Simulation summary

* LiAgF3 in Cc: r²SCAN+rVV10 formation energy -2.0 eV per atom
* LaYLu2O6 in Pm: HSE06@PBE calculated smallest direct gap 5.367 eV
* Mg₃CuZn₅ in No. 164: r²SCAN volume 16 Å³ per atom
* Zr4CON2 in I4/mmm: GGA-PBEsol phonon-limited resistivity at 300 K along the best direction 12.02 μΩ cm, ratio of the highest to the lowest resistivity by direction 2.21, resistivity at 300 K of a square wire 8 nm wide 18.7 μΩ cm
* BaTaNbO₆ in No. 26: r²SCAN static dielectric constant 52
* Rb₂Te₂ in No. 55: r²SCAN+rVV10 density 4.55 g/cm³, cohesive energy 2.68 eV/atom
* Li₂CrCl₄ in No. 12: r²SCAN+rVV10 calculated least direct gap 1.13 eV
* Bi2SnS4 in R-3m: HSE calculated band gap 1.0 eV; vs expt.: Bi2SnS4 (hexagonal): band gap = 0.54 eV
* TaVC₂ in No. 187: LDA calculated band gap 0.0 eV
* AuPbBi in No. 107: r²SCAN+rVV10 density 13.08 g/cm³, energy above competing phases 82 meV/atom, cohesive energy 3.12 eV/atom, states at Fermi level 0.37 per eV per atom
* double perovskite Sr₂FeSbO₆ in No. 14: r²SCAN+U density 5.97 g/cm³, energy above competing phases -41 meV/atom
* MnBi₂Te₄ in No. 166, sheet, 2-layer: GGA-PBEsol calculated band gap 0.4 eV; vs expt.: MnBi2Te4 (R-3m): band gap = 0.06 eV (film, 2 layers, 7 eV laser ARPES)